DFT results

Within r2SCAN meta-GGA, Ta2Co2Rh (space group P4/mbm) is found to have an average imaginary part of the interband relative permittivity (800–2500 nm) of 39.

Within r2SCAN meta-GGA, GaHfPt₂ (space group Fm3̄m, #225) is found to have a calculated E_gap with SO coupling of 0.00 eV.

Within HSE06 hybrid DFT, TiFeO₄ (space group I4̄m2, #119) is found to have a maximum absolute local magnetic moment on Fe (atomic-sphere integration) of 3.76 Bohr magnetons.

Si vacancy in chalcopyrite MgSiP2 (space group I-42d) (in the growth that favours it most) was studied in r2SCAN with HSE06 band edges, where its energy of formation for net charge -3 with the electron chemical potential at the VBM equals 8.99 eV and its energy of formation for net charge -4 with the electron chemical potential at the VBM equals 11.30 eV.

Conduction electrons in alpha-Mg₃Sb₂ was studied in HSE06+SOC, where its S (300 K, doping 1e+18 cm⁻³) equals -467 μV/K, its S (300 K, doping 1e+19 cm⁻³) equals -275 μV/K, its S (300 K, doping 1e+20 cm⁻³) equals -115 μV/K and its S (300 K, doping 1e+21 cm⁻³) equals -38 μV/K.

Within r2SCAN meta-GGA, Zn₆NbHf (space group P4/mmm, #123) is found to have a CIE 1976 lightness of 70, a CIELAB a* of 4, a yellowness (b*) of -2 and a chroma (C*ab) of 5.

Within r2SCAN meta-GGA, SiO₂ (space group P4₂/nmc, #137) is found to have an ω_max(Γ) without LO-TO splitting of 1199 cm-1. Measurements on SiO2 (P42/mnm) find a highest zone-centre phonon of 966.2 cm⁻¹ (Raman).

Within derived from first-order quasi-harmonic phonons in HSE06 (with r2SCAN's k-mesh correction), NaBC (space group P6₃/mmc, #194) is found to have a HSE06 thermoelastic relaxation strength Δ at 300 K of 9.60 parts per thousand.

γ-Bi₂Pt was studied in r2SCAN+rVV10, where its avg. Bader vol. (Pt) equals 22.3 Å³ and its avg. Bader vol. (Bi) equals 27.9 Å³.

CdMgSrBr₆ (space group P3̄1c, #163) was studied in r2SCAN+rVV10, where its size of the Br NMR quadrupolar coupling CQ equals 119 MHz and its maximum bromine nuclear quadrupole resonance (NQR) frequency equals 60.5 MHz.

Within r2SCAN meta-GGA, Cu₂PdZr₃ (space group P4/mmm, #123) is found to have a zirconium 4d density of states at the Fermi energy per eV per zirconium atom of 1.06, a palladium 4d density of states at the Fermi energy per eV per palladium atom of 0.27 and a copper 3d density of states at the Fermi energy per eV per copper atom of 0.16.

Ruddlesden–Popper Ti₂Ho₂O₅S₂ was studied in r2SCAN shifted to the HSE06 gap (remark: 4f levels left out), where its calculated energy difference ΔE (absorption onset minus band gap) equals 0.91 eV, its direct absorption onset at α = 10 μm⁻¹ equals 3.54 eV, its direct absorption coefficient at 589 nm equals 0.050 per μm and its photovoltaic efficiency limit of a 0.5 μm film from direct optical transitions equals 6.5 %.

Within HSE06 hybrid DFT, CoN₂H₆Cl₂ (space group C2/m, #12) is found to have a maximum absolute local magnetic moment on Co (atomic-sphere integration) of 2.59 Bohr magnetons.

Within r2SCAN+D3(BJ), BiPTe₂Br₂ (space group Pm, #6) is found to have a maximum phonon frequency at Γ (simulation cell) of 303.5 cm-1.

the Fm3̄m aluminum(111)/P6₃/mmc manganese telluride (0001) interface, lattice match 2 was studied in r2SCAN+rVV10, where its shortest distance across the interface equals 2.79 Å and its interface dipole equals -0.921 eV.

Cd₂SeTe (space group P3m1, #156) was studied in DFT-LDA (remark: doubtful: the gap is so narrow that the bands may be crossed or inverted), where its calculated minimum direct band gap equals 0.061 eV.